## cubic antiperovskite Mg3NSb, -0.8% (001) biaxial strain
LDA results
calculated minimum direct energy gap: 0.889 eV
observed: Mg3NSb (Pm-3m): smallest direct gap 1.3 eV (film, 295 K, optical absorption onset)

## NaCuHgSiS4 [I-4], on the lattice of CuAgHgSiS4
mBEEF results
calculated minimum direct energy gap: 1.039 eV